When YPdSi2 (Pnma) is calculated with r2SCAN, the shear modulus of elasticity is 68.4 GPa, the Young's modulus (Y) is 173 GPa, the Poisson's ratio σ is 0.26, the volumetric mass density is 5.91 g/cc, the K is 122 GPa and the elastic anisotropy index Aᵁ is 0.13.
We ran r2SCAN on Ca3IrSn3 (C2/m) and found that its shear modulus of elasticity is 28.3 GPa, its Young's modulus (Y) is 72.4 GPa, its Poisson's ratio σ is 0.28, its volumetric mass density is 5.94 g/cc, its K is 54.7 GPa and its elastic anisotropy index Aᵁ is 0.25.
When V2O3(SeO4)2 (C2/c) is calculated with r2SCAN, the shear modulus of elasticity is 27.0 GPa, the Young's modulus (Y) is 65.0 GPa, the Poisson's ratio σ is 0.20, the volumetric mass density is 3.70 g/cc, the K is 30.2 GPa and the elastic anisotropy index Aᵁ is 1.5.
We ran r²SCAN+U on Ba3Fe2ZrO9 (P-3m1) and found that its shear modulus of elasticity is 90.3 GPa, its Young's modulus (Y) is 225 GPa, its Poisson's ratio σ is 0.25, its volumetric mass density is 6.38 g/cc, its K is 150 GPa and its elastic anisotropy index Aᵁ is 0.20.
We ran r2SCAN on Ba2RhO4 (I4_1/acd) and found that its shear modulus of elasticity is 49.5 GPa, its Young's modulus (Y) is 130 GPa, its Poisson's ratio σ is 0.31, its volumetric mass density is 6.86 g/cc and its K is 116 GPa.
When LiBH4 (Pnma) is calculated with r2SCAN, the shear modulus of elasticity is 5.0 GPa, the Young's modulus (Y) is 13.6 GPa, the Poisson's ratio σ is 0.35, the volumetric mass density is 0.70 g/cc, the K is 13.4 GPa and the elastic anisotropy index Aᵁ is 5.1. Measurements on it find a density of 660 kg/m³ (298 K) and a bulk modulus of 14.5 GPa.
When Na2ZnSi2O6 (Fdd2) is calculated with r2SCAN, the shear modulus of elasticity is 36.2 GPa, the Young's modulus (Y) is 90.9 GPa, the Poisson's ratio σ is 0.26, the volumetric mass density is 3.11 g/cc, the K is 61.2 GPa and the elastic anisotropy index Aᵁ is 0.95. Measurements on it find a density of 3.1 g/cm³ (zinc chkalovite).
When TiTaW (P3m1) is calculated with r2SCAN, the shear modulus of elasticity is 75.7 GPa, the Young's modulus (Y) is 202 GPa, the Poisson's ratio σ is 0.33, the volumetric mass density is 13.6 g/cc, the K is 201 GPa and the elastic anisotropy index Aᵁ is 0.15.
We ran r2SCAN on Y3ScAl8 (R3m) and found that its shear modulus of elasticity is 69.6 GPa, its Young's modulus (Y) is 165 GPa, its Poisson's ratio σ is 0.18, its volumetric mass density is 3.71 g/cc, its K is 87.3 GPa and its elastic anisotropy index Aᵁ is 0.04.
When Cu8In6RhSnO16 (P-1) is calculated with r2SCAN, the shear modulus of elasticity is 39 GPa and the Young's modulus (Y) is 107 GPa.
We ran r2SCAN on CdP4O11 (P-1) and found that its shear modulus of elasticity is 22.3 GPa, its Young's modulus (Y) is 53.3 GPa, its Poisson's ratio σ is 0.19, its volumetric mass density is 3.16 g/cc, its K is 28.2 GPa and its elastic anisotropy index Aᵁ is 0.56.
When galaxite (MnAl2O4) is calculated with r²SCAN+U, the shear modulus of elasticity is 84 GPa and the Young's modulus (Y) is 222 GPa. Experimentally, it has a shear modulus of 88.7 GPa (single crystal, Brillouin scattering).
When LaRhIrGe2 (I-4m2) is calculated with r2SCAN, the shear modulus of elasticity is 79.5 GPa, the Young's modulus (Y) is 199 GPa, the Poisson's ratio σ is 0.25, the volumetric mass density is 10.3 g/cc, the K is 131 GPa and the elastic anisotropy index Aᵁ is 0.29.
When MgHfO2 (P6_3/mmc) is calculated with PBEsol, the shear modulus of elasticity is 143 GPa and the Young's modulus (Y) is 343 GPa.
When ZrCuGe (Pnma) is calculated with r2SCAN, the shear modulus of elasticity is 78.6 GPa, the Young's modulus (Y) is 200 GPa, the Poisson's ratio σ is 0.27, the volumetric mass density is 7.81 g/cc, the K is 145 GPa and the elastic anisotropy index Aᵁ is 0.30.
We ran r2SCAN on Hf4CN (Imma) and found that its shear modulus of elasticity is 48 GPa and its Young's modulus (Y) is 131 GPa.
When CaMgAu2Ga2 (P-3m1) is calculated with r2SCAN, the shear modulus of elasticity is 32.6 GPa, the Young's modulus (Y) is 85.1 GPa, the Poisson's ratio σ is 0.30, the volumetric mass density is 8.25 g/cc, the K is 66.5 GPa and the elastic anisotropy index Aᵁ is 0.75.
When Ni3Cu (I4/mmm) is calculated with r2SCAN, the shear modulus of elasticity is 88.3 GPa, the Young's modulus (Y) is 232 GPa, the Poisson's ratio σ is 0.31, the volumetric mass density is 9.29 g/cc, the K is 205 GPa and the elastic anisotropy index Aᵁ is 1.1.
We ran r²SCAN+rVV10 on C13H14Cl2SiZr (P-1) and found that its shear modulus of elasticity is 7.5 GPa, its Young's modulus (Y) is 18.9 GPa, its Poisson's ratio σ is 0.25, its volumetric mass density is 1.80 g/cc, its K is 12.1 GPa and its elastic anisotropy index Aᵁ is 1.0.
When C4H14ClErO9 (C2/c) is calculated with r²SCAN+rVV10, the shear modulus of elasticity is 15.3 GPa, the Young's modulus (Y) is 39.9 GPa, the Poisson's ratio σ is 0.30, the volumetric mass density is 2.54 g/cc, the K is 30.4 GPa and the elastic anisotropy index Aᵁ is 2.4.
When Nb3Mn2Al3 (Immm) is calculated with r2SCAN, the shear modulus of elasticity is 51.1 GPa, the Young's modulus (Y) is 135 GPa, the Poisson's ratio σ is 0.32, the volumetric mass density is 6.13 g/cc, the K is 120 GPa and the elastic anisotropy index Aᵁ is 8.2.
When Ca2CrRuO6 (P2_1/c) is calculated with r²SCAN+U, the shear modulus of elasticity is 97.7 GPa, the Young's modulus (Y) is 249 GPa, the Poisson's ratio σ is 0.27, the volumetric mass density is 4.95 g/cc, the K is 185 GPa and the elastic anisotropy index Aᵁ is 0.15.
We ran r2SCAN on Sr2RhPt3Si4 (P-4m2) and found that its shear modulus of elasticity is 49.8 GPa, its Young's modulus (Y) is 132 GPa, its Poisson's ratio σ is 0.32, its volumetric mass density is 9.00 g/cc, its K is 124 GPa and its elastic anisotropy index Aᵁ is 1.1.
When ZrTiAuN (Cmcm) is calculated with r2SCAN, the shear modulus of elasticity is 79.1 GPa, the Young's modulus (Y) is 208 GPa, the Poisson's ratio σ is 0.31, the volumetric mass density is 9.94 g/cc, the K is 185 GPa and the elastic anisotropy index Aᵁ is 0.90.
When Nd2TiO5 (P2_1/c) is calculated with PBEsol, the shear modulus of elasticity is 28 GPa and the Young's modulus (Y) is 74 GPa.
When NiVF6 (R-3) is calculated with r²SCAN+U, the shear modulus of elasticity is 35 GPa and the Young's modulus (Y) is 77 GPa.
We ran r2SCAN on ScAg2Ga (P6_3/mmc) and found that its shear modulus of elasticity is 38.5 GPa, its Young's modulus (Y) is 102 GPa, its Poisson's ratio σ is 0.33, its volumetric mass density is 7.40 g/cc, its K is 97.8 GPa and its elastic anisotropy index Aᵁ is 0.28.
We ran r²SCAN+rVV10 on La6Sb2PSe3 (C2/m) and found that its shear modulus of elasticity is 37.9 GPa, its Young's modulus (Y) is 95.8 GPa, its Poisson's ratio σ is 0.26, its volumetric mass density is 6.15 g/cc, its K is 67.7 GPa and its elastic anisotropy index Aᵁ is 1.6.
We ran r2SCAN on AgCdCr4Se8 (F-43m) and found that its shear modulus of elasticity is 18.3 GPa, its Young's modulus (Y) is 50.6 GPa, its Poisson's ratio σ is 0.38, its volumetric mass density is 5.67 g/cc, its K is 71.6 GPa and its elastic anisotropy index Aᵁ is 0.13.
When SnGeSe4 (P-42c) is calculated with r²SCAN+rVV10, the shear modulus of elasticity is 11.7 GPa, the Young's modulus (Y) is 30.7 GPa, the Poisson's ratio σ is 0.31, the volumetric mass density is 4.93 g/cc, the K is 24.8 GPa and the elastic anisotropy index Aᵁ is 5.0.
When CsAgHfSe2S (P2_1/m) is calculated with r²SCAN+rVV10, the shear modulus of elasticity is 18 GPa and the Young's modulus (Y) is 47 GPa.
When La2Pd3AgZn4 (P-4m2) is calculated with r2SCAN, the shear modulus of elasticity is 14.7 GPa, the Young's modulus (Y) is 41.8 GPa, the Poisson's ratio σ is 0.42, the volumetric mass density is 8.16 g/cc, the K is 91.2 GPa and the elastic anisotropy index Aᵁ is 1.8.